Simulation summary

PBEsol+DMFT gives Ni4Co4N (space group I4/mmm, #139) a linear specific heat coefficient γ of 137.61 mJ/(mol K²). PBEsol+DMFT predicts that Ni2La3N3SbP (space group Cmcm, #63) has a linear specific heat coefficient γ of 5.15 mJ/(mol K²). r2SCAN predicts that CoY3Si3 (space group C2/m, #12) has an energy above the ground-state hull of 11 meV/atom, a cohesive energy Ec of 5.25 eV/atom, a total DOS at the Fermi energy of 0.51 per eV per atom, an unenhanced Sommerfeld coefficient γ of 8.47 mJ/(mol K²) and a ρ_calc of 4.93 g/cc. PBEsol+DMFT gives Ni2GeS4 (space group Fd-3m) (-3% biaxial strain in the (001) plane) a linear specific heat coefficient γ of 23.723 mJ/(mol K²). r2SCAN+rVV10 gives melt-quenched amorphous AsSe (atomic ratio As:Se = 5:95) (remark: a learned potential made the glass) a vibrational entropy at 300 K of 5.39 k_B per atom and an E_ZPE of 24.2 meV/atom. PBEsol+DMFT predicts that WC-type molybdenum mononitride (MoN) (space group P-6m2, #187) has a linear specific heat coefficient γ of 3.008 mJ/(mol K²). r2SCAN gives Ag2MgBa (space group R-3m, #166) an energy above the ground-state hull of 5 meV/atom, a cohesive energy Ec of 2.61 eV/atom, a total DOS at the Fermi energy of 0.52 per eV per atom, an unenhanced Sommerfeld coefficient γ of 4.92 mJ/(mol K²) and a ρ_calc of 5.47 g/cc. r2SCAN predicts that Zn9PdRh2 (space group P4/mmm, #123) has an energy above the ground-state hull of 24 meV/atom, a cohesive energy Ec of 2.71 eV/atom, a total DOS at the Fermi energy of 0.35 per eV per atom, an unenhanced Sommerfeld coefficient γ of 9.8 mJ/(mol K²) and a ρ_calc of 9.17 g/cc. r2SCAN+rVV10 gives melt-quenched amorphous Hf–Si–Al–Y–O (15.5 at.% Hf, 11.7 at.% Si, 3.8 at.% Al, 3.5 at.% Y and 65.5 at.% O) (remark: a learned potential made the glass) a vibrational entropy at 300 K of 2.12 k_B per atom and an E_ZPE of 81.9 meV/atom. PBEsol+DMFT gives AlPd3 (space group Pm-3m, #221) a linear specific heat coefficient γ of 5.980 mJ/(mol K²). r2SCAN gives Ta3SiC (space group Cmcm, #63) a 50 K vibrational entropy of 9.5 J/(mol K), a 100 K vibrational entropy of 38.0 J/(mol K), a 200 K vibrational entropy of 88.5 J/(mol K), a 298 K vibrational entropy of 127.0 J/(mol K), a 600 K vibrational entropy of 205.0 J/(mol K) and a 1000 K vibrational entropy of 266.5 J/(mol K). r2SCAN gives FeV12Ge3 (space group Pmmm, #47) an energy above the ground-state hull of 7 meV/atom, a cohesive energy Ec of 4.83 eV/atom, a total DOS at the Fermi energy of 0.99 per eV per atom, an unenhanced Sommerfeld coefficient γ of 37.3 mJ/(mol K²) and a ρ_calc of 7.03 g/cc. r2SCAN predicts that AlGaIrRh (space group P4mm, #99) has an energy above the ground-state hull of 40 meV/atom, a cohesive energy Ec of 5.59 eV/atom, a total DOS at the Fermi energy of 0.31 per eV per atom, an unenhanced Sommerfeld coefficient γ of 2.88 mJ/(mol K²), a ρ_calc of 12.07 g/cc and a formation energy with SOC of -0.826 eV/atom. PBEsol+DMFT predicts that ZnCo2Nb (space group Fm-3m, #225) (+2.4% biaxial strain in the (001) plane, other dimensions held) has a linear specific heat coefficient γ of 19.868 mJ/(mol K²). r2SCAN gives Ga3CoCa3Ge2 (space group P-62m, #189) an energy above the ground-state hull of 117 meV/atom, a cohesive energy Ec of 3.50 eV/atom, a total DOS at the Fermi energy of 0.33 per eV per atom, an unenhanced Sommerfeld coefficient γ of 7.02 mJ/(mol K²) and a ρ_calc of 4.95 g/cc. PBEsol+DMFT predicts that CuAl2-type iron digermanide (FeGe2) (+1.5% uniaxial strain along [001]) has a linear specific heat coefficient γ of 30.78 mJ/(mol K²). PBEsol+DMFT predicts that CoRhCaP2 (space group I-4m2, #119) (at 4 GPa) has a linear specific heat coefficient γ of 10.130 mJ/(mol K²). r2SCAN, harmonic predicts that beryllium aluminate (BeAl2O4) (space group Fd-3m, #227) has a high-to-low edge ratio of the lowest-lying vibrational band gap at the r2SCAN level (1 if no gap opens) of 1, a DFT-r2SCAN zero point energy of 97.6 meV/atom and a S_vib(298 K, r2SCAN) of 64.4 J/(mol K). In the lab, BeAl2O4 (chrysoberyl, Pnma) shows a standard entropy of 66.3 J/(mol K) (298.15 K, calorimetry). r2SCAN predicts that Zn3Rh3Sb (space group R-3m, #166) has an energy above the ground-state hull of 70 meV/atom, a cohesive energy Ec of 3.74 eV/atom, a total DOS at the Fermi energy of 0.49 per eV per atom, an unenhanced Sommerfeld coefficient γ of 8.05 mJ/(mol K²), a ρ_calc of 9.46 g/cc and a formation energy with SOC of -0.410 eV/atom. r2SCAN predicts that RuTaAs (space group P-6m2, #187) has an energy above the ground-state hull of 137 meV/atom, a cohesive energy Ec of 6.09 eV/atom, a total DOS at the Fermi energy of 0.20 per eV per atom, an unenhanced Sommerfeld coefficient γ of 1.44 mJ/(mol K²), a ρ_calc of 12.98 g/cc and a formation energy with SOC of -0.383 eV/atom. PBEsol+DMFT predicts that Zr4Ir2Co (space group R-3m) (at 8 GPa) has a linear specific heat coefficient γ of 22.827 mJ/(mol K²). r2SCAN gives IrYSr3O6 (space group R-3c, #167) a 50 K vibrational entropy of 16 J/(mol K), a 100 K vibrational entropy of 67 J/(mol K), a 200 K vibrational entropy of 173 J/(mol K), a 298 K vibrational entropy of 256 J/(mol K), a 600 K vibrational entropy of 430 J/(mol K) and a 1000 K vibrational entropy of 565 J/(mol K). r2SCAN+rVV10 predicts that Hg3Bi2S2Cl8 (space group C2/m, #12) has an isochoric molar heat capacity at 50 K of 164 J/(mol K), an isochoric molar heat capacity at 100 K of 264 J/(mol K), an isochoric molar heat capacity at 200 K of 334 J/(mol K), an isochoric molar heat capacity at 298 K of 356 J/(mol K), an isochoric molar heat capacity at 600 K of 369 J/(mol K) and an isochoric molar heat capacity at 1000 K of 372 J/(mol K). a learned potential, harmonic, on a structure that the potential relaxed and DFT didn't predicts that AgPbI3 (space group Cmc21) has an upper-to-lower edge frequency ratio of the lowest phonon band gap (machine-learning potential, 1 if no gap) of 1, a zero-point vibrational energy (ZPVE) from a machine-learning interatomic potential of 12.8 meV/atom and a vibrational entropy at 298 K from a machine-learning potential of 286.5 J/(mol K). r2SCAN predicts that eta-MgZn2 (space group P63/mmc) has an energy above the ground-state hull of 0.0 meV/atom, a cohesive energy Ec of 1.72 eV/atom, a total DOS at the Fermi energy of 0.21 per eV per atom, an unenhanced Sommerfeld coefficient γ of 1.53 mJ/(mol K²) and a ρ_calc of 5.36 g/cc. As measured, MgZn2 (η', distorted Ni2In (B8_2) type, P21/m) has a density of 4.34 g/cm³ (density from lattice constants, precipitate in Al-Zn-Mg alloy, electron diffraction). r2SCAN predicts that GaNiP (space group F-43m, #216) has a lowest zone-centre optic mode frequency (negative when imaginary) of 213.3 cm⁻¹, a linear CTE α_avg (300 K) of 13.48 10⁻⁶/K, a Gruneisen gamma at 300 K of 1.973, a constant-pressure heat capacity (Cp) at 300 K of 71.07 J/(mol K) and a standard entropy at 298.15 K of 90.27 J/(mol K). PBEsol+DMFT predicts that the (100) surface of Ni2ZrGe2 (space group I4/mmm) (3.8 Å film) has a linear specific heat coefficient γ of 11.405 mJ/(mol K²). r2SCAN predicts that In3ZnBa2 (space group Cm, #8) has an energy above the ground-state hull of 16 meV/atom, a cohesive energy Ec of 2.67 eV/atom, a total DOS at the Fermi energy of 0.43 per eV per atom, an unenhanced Sommerfeld coefficient γ of 6.06 mJ/(mol K²) and a ρ_calc of 6.11 g/cc. PBEsol+DMFT gives LaFeIrSi2 (space group I-4m2) a linear specific heat coefficient γ of 7.110 mJ/(mol K²). PBEsol predicts that La2AsTe (space group P4/mmm, #123) has a lowest zone-centre optic mode frequency (negative when imaginary) of 63.09 cm⁻¹, a linear CTE α_avg (300 K) of 10.83 10⁻⁶/K, an α⊥c(300 K) of 10.77 10⁻⁶/K, a c-axis coefficient of thermal expansion (CTE) at 300 K of 10.94 10⁻⁶/K, a Gruneisen gamma at 300 K of 1.649 and a constant-pressure heat capacity (Cp) at 300 K of 99.80 J/(mol K). PBEsol+DMFT predicts that WVSe3Te (space group P3m1, #156) (on the lattice of TaWSe3Te) has a linear specific heat coefficient γ of 20.976 mJ/(mol K²). r2SCAN gives VNp3Li4Se8 (space group R-3m, #166) an energy above the ground-state hull of 22 meV/atom, a cohesive energy Ec of 4.36 eV/atom, a total DOS at the Fermi energy of 0.20 per eV per atom, an unenhanced Sommerfeld coefficient γ of 7.7 mJ/(mol K²), a ρ_calc of 6.41 g/cc and a formation energy with SOC of -1.567 eV/atom.